Simulation summary

Mo1 P4 V3 in P-6m2 by DFT-r2SCAN -> r2SCAN electron-phonon resistivity at 300 K in the lowest-resistivity direction 27.28 μΩ·cm, r2SCAN electrical resistivity anisotropy ratio (max/min) 1.1, phonon contribution to the resistivity at 77 K (Ziman formula, r2SCAN meta-GGA) 2.02 μΩ·cm, temperature coefficient of resistivity (TCR) due to electron-phonon scattering at 300 K 0.43 % per K, τ_Drude (300 K, r2SCAN) 22.7 fs, r2SCAN plasma frequency 2.72 eV
Cu2 Na1 P2 Sr1 in P-3m1 by DFT-r2SCAN -> r2SCAN electron-phonon resistivity at 300 K in the lowest-resistivity direction 9.31 μΩ·cm, r2SCAN electrical resistivity anisotropy ratio (max/min) 266.16, phonon contribution to the resistivity at 77 K (Ziman formula, r2SCAN meta-GGA) 1.60 μΩ·cm, r2SCAN phonon-limited TCR at 300 K 0.39 % per K, τ_Drude (300 K, r2SCAN) 23.3 fs, r2SCAN plasma frequency 3.88 eV
In1 Mg1 Rh2 in Fm-3m by DFT-r2SCAN -> r2SCAN electron-phonon resistivity at 300 K in the lowest-resistivity direction 3.77 μΩ·cm, r2SCAN electrical resistivity anisotropy ratio (max/min) 1, phonon contribution to the resistivity at 77 K (Ziman formula, r2SCAN meta-GGA) 0.61 μΩ·cm, r2SCAN phonon-limited TCR at 300 K 0.36 % per K, τ_Drude(300 K) 41.5 fs, r2SCAN plasma frequency 5.60 eV
AlB2-type yttrium diboride by DFT-r2SCAN -> r2SCAN electron-phonon resistivity at 300 K in the lowest-resistivity direction 14.10 μΩ·cm, r2SCAN electrical resistivity anisotropy ratio (max/min) 1.11, phonon contribution to the resistivity at 77 K (Ziman formula, r2SCAN meta-GGA) 1.00 μΩ·cm, temperature coefficient of resistivity (TCR) due to electron-phonon scattering at 300 K 0.48 % per K, τ_Drude (300 K, r2SCAN) 12.4 fs, r2SCAN plasma frequency 5.21 eV
H2 Li2 Pd1 in I4/mmm by DFT-r2SCAN -> r2SCAN electron-phonon resistivity at 300 K in the lowest-resistivity direction 7.41 μΩ·cm, r2SCAN electrical resistivity anisotropy ratio (max/min) 18.29, phonon contribution to the resistivity at 77 K (Ziman formula, r2SCAN meta-GGA) 0.79 μΩ·cm, r2SCAN phonon-limited TCR at 300 K 0.56 % per K, τ_Drude(300 K) 42.8 fs, r2SCAN plasma frequency 3.25 eV
H2 Tc1 Ti2 in I4/mmm by DFT-r2SCAN -> r2SCAN electron-phonon resistivity at 300 K in the lowest-resistivity direction 14.09 μΩ·cm, r2SCAN electrical resistivity anisotropy ratio (max/min) 1.1, phonon contribution to the resistivity at 77 K (Ziman formula, r2SCAN meta-GGA) 1.50 μΩ·cm, r2SCAN phonon-limited TCR at 300 K 0.413 % per K, τ_Drude (300 K, r2SCAN) 16.8 fs, r2SCAN plasma frequency 4.41 eV
La1 Li2 Sn1 in Fm-3m by DFT-r2SCAN -> r2SCAN electron-phonon resistivity at 300 K in the lowest-resistivity direction 31.63 μΩ·cm, r2SCAN electrical resistivity anisotropy ratio (max/min) 1, phonon contribution to the resistivity at 77 K (Ziman formula, r2SCAN meta-GGA) 6.02 μΩ·cm, r2SCAN phonon-limited TCR at 300 K 0.36 % per K, τ_Drude (300 K, r2SCAN) 9.3 fs, r2SCAN plasma frequency 4.08 eV
Mg1 Pt5 Se1 in P4/mmm by DFT-r2SCAN -> r2SCAN electron-phonon resistivity at 300 K in the lowest-resistivity direction 23.32 μΩ·cm, r2SCAN electrical resistivity anisotropy ratio (max/min) 1.22, electron-phonon resistivity at 77 K in the Ziman approximation 4.96 μΩ·cm, r2SCAN phonon-limited TCR at 300 K 0.347 % per K, τ_Drude (300 K, r2SCAN) 18.3 fs, r2SCAN plasma frequency 3.29 eV
Ac4 Br1 Sb3 in Pm-3m by DFT-r2SCAN -> r2SCAN electron-phonon resistivity at 300 K in the lowest-resistivity direction 39.79 μΩ·cm, r2SCAN electrical resistivity anisotropy ratio (max/min) 1, phonon contribution to the resistivity at 77 K (Ziman formula, r2SCAN meta-GGA) 8.84 μΩ·cm, r2SCAN phonon-limited TCR at 300 K 0.34 % per K, τ_Drude (300 K, r2SCAN) 10.2 fs, r2SCAN plasma frequency 3.47 eV
Ge1 Te1 Th2 in R-3m by DFT-r2SCAN -> r2SCAN electron-phonon resistivity at 300 K in the lowest-resistivity direction 23.10 μΩ·cm, r2SCAN electrical resistivity anisotropy ratio (max/min) 2.65, phonon contribution to the resistivity at 77 K (Ziman formula, r2SCAN meta-GGA) 5.93 μΩ·cm, r2SCAN phonon-limited TCR at 300 K 0.346 % per K, τ_Drude (300 K, r2SCAN) 16.5 fs, r2SCAN plasma frequency 3.19 eV
H2 S2 Y3 in R-3m by DFT-r2SCAN -> r2SCAN electron-phonon resistivity at 300 K in the lowest-resistivity direction 19.35 μΩ·cm, r2SCAN electrical resistivity anisotropy ratio (max/min) 2.13, phonon contribution to the resistivity at 77 K (Ziman formula, r2SCAN meta-GGA) 4.66 μΩ·cm, r2SCAN phonon-limited TCR at 300 K 0.37 % per K, τ_Drude(300 K) 8.1 fs, r2SCAN plasma frequency 4.49 eV
B6 Cr2 Th1 in Immm by DFT-r2SCAN -> r2SCAN electron-phonon resistivity at 300 K in the lowest-resistivity direction 12.62 μΩ·cm, r2SCAN electrical resistivity anisotropy ratio (max/min) 1.68, phonon contribution to the resistivity at 77 K (Ziman formula, r2SCAN meta-GGA) 0.86 μΩ·cm, r2SCAN phonon-limited TCR at 300 K 0.517 % per K, τ_Drude(300 K) 25.1 fs, r2SCAN plasma frequency 3.41 eV
ZrRuSb in F-43m by DFT-r2SCAN -> r2SCAN electron-phonon resistivity at 300 K in the lowest-resistivity direction 62.81 μΩ·cm
Au1 Li1 Na1 in Imma by DFT-r2SCAN -> r2SCAN electron-phonon resistivity at 300 K in the lowest-resistivity direction 4.86 μΩ·cm, r2SCAN electrical resistivity anisotropy ratio (max/min) 2.61, phonon contribution to the resistivity at 77 K (Ziman formula, r2SCAN meta-GGA) 1.47 μΩ·cm, r2SCAN phonon-limited TCR at 300 K 0.364 % per K, τ_Drude (300 K, r2SCAN) 17.5 fs, r2SCAN plasma frequency 5.87 eV
niobium mononitride in P-62m by DFT-r2SCAN -> r2SCAN electron-phonon resistivity at 300 K in the lowest-resistivity direction 13.70 μΩ·cm, r2SCAN electrical resistivity anisotropy ratio (max/min) 1.12, electron-phonon resistivity at 77 K in the Ziman approximation 0.94 μΩ·cm, r2SCAN phonon-limited TCR at 300 K 0.46 % per K, τ_Drude (300 K, r2SCAN) 37.0 fs, r2SCAN plasma frequency 3.05 eV [observed: NbN (Fm-3m): plasma energy 7.17 eV (film, 295 K, Drude-Lorentz fit to published optical spectra)]
Mg2 Pd1 Pt4 Zn3 in Pmmm by DFT-r2SCAN -> r2SCAN electron-phonon resistivity at 300 K in the lowest-resistivity direction 2.93 μΩ·cm, r2SCAN electrical resistivity anisotropy ratio (max/min) 2.28, phonon contribution to the resistivity at 77 K (Ziman formula, r2SCAN meta-GGA) 0.76 μΩ·cm, r2SCAN phonon-limited TCR at 300 K 0.353 % per K, τ_Drude (300 K, r2SCAN) 29.0 fs, r2SCAN plasma frequency 6.47 eV